## ordered GeS0.5Te0.5 [Pm], +1.6% equibiaxial strain in (100), other strain components zero
LDA (VWN) results
computed smallest valence-to-conduction band gap at the same k-point: 0.522 eV

## half-Heusler ScAuSn [F-43m], at 1 GPa
optB88-vdW results
computed smallest valence-to-conduction band gap at the same k-point: 1.347 eV

## zinc-blende ZnS
GW (G0W0 from PBE) results
computed smallest valence-to-conduction band gap at the same k-point: 3.365 eV
expt.: band gap 3.8 eV (sphalerite, p-type)

## AuInTe2 [R3m], (11-20) surface, film thickness 4.5 Å
DFT (PBEsol) results
computed smallest valence-to-conduction band gap at the same k-point: 1.373 eV

## ordered In0.5Al0.5P [F-43m]
GLLB-SC results
computed smallest valence-to-conduction band gap at the same k-point: 2.301 eV
expt.: In0.5Al0.5P (alloy, F-43m): smallest direct gap 2.69 eV (film, 5 K)

## In2Ga6Se5S3 [P3m1], -1.5% biaxial strain in the (0001) plane
HSE06@PBE results
computed smallest valence-to-conduction band gap at the same k-point: 1.768 eV

## GaAl2P3 [I-4m2]
PBE0@PBE results
remark: doubtful: the k-mesh, or the interpolation on it, may be too coarse
computed smallest valence-to-conduction band gap at the same k-point: 3.223 eV

## HfZrGeTiO8 [I-4]
DFT (PBE) results
computed smallest valence-to-conduction band gap at the same k-point: 3.425 eV